Simulation summary

Calculations on Pb₁₅ZnO₁₆ (lead zinc oxide) [#8] with HSE06+D3 yield a volume of 18 Å³/atom.
Calculations on the Gd-Os compound Gd₃Os [#62] with r2SCAN yield a volume of 27 Å³/atom.
With PBEsol, we obtain for CdCu₂GeS₂Te₂ [#42] a volume of 23 Å³/atom.
Calculations on Ac₂CrAlO₆ (actinium chromium aluminum oxide) [#123] with r2SCAN (remark: not the ground state) yield a volume of 12 Å³/atom.
Calculations on Mn3Pb [P63/mmc] with AM05 yield a volume of 14 Å³/atom.
Calculations on Ba4AsCl5 [Immm] with r²SCAN+rVV10 yield a volume of 36 Å³/atom.
Calculations on Cs₂NaAl₃F₁₂ (cesium sodium aluminum fluoride) [#166] with r2SCAN yield a volume of 14 Å³/atom. Experiment gives it a volume of 14.44 Å³/atom (diffraction).
With rVV10, we obtain for MoSeTe [#164] a volume of 24 Å³/atom.
Calculations on ScAlNAs [R3m] with HSE06 yield a volume of 18 Å³/atom.
Calculations on the Pd-Co compound PdCo₈ [#139] with HSEsol (remark: doubtful: the cells may be in different spin or electronic states, so their differences needn't come from the stated change) yield a volume of 11 Å³/atom.
Calculations on Sc₅Si₂Te₂ [#64] with r2SCAN yield a volume of 21 Å³/atom.
With r2SCAN, we obtain for Ca₂Sb₂O₇ [#74] a volume of 13 Å³/atom. In experiments on Ca2Sb2O7 (Fd-3m), the volume is 12.27 Å³/atom (diffraction).
Calculations on Bi₂In₄Li₂Se₃S [#5] with r2SCAN yield a volume of 29 Å³/atom.
Calculations on Co₂CrGe (cobalt chromium germanide) [#123] with r2SCAN yield a volume of 12 Å³/atom.
Calculations on CaSn₂Cl₆ (calcium tin chloride) [#14] with r²SCAN+rVV10 yield a volume of 27 Å³/atom.
With r²SCAN+rVV10, we obtain for C49 ZrSi₂ a volume of 17 Å³/atom. When ZrSi2 (Cmcm) is measured, the volume is 16.71 Å³/atom (diffraction).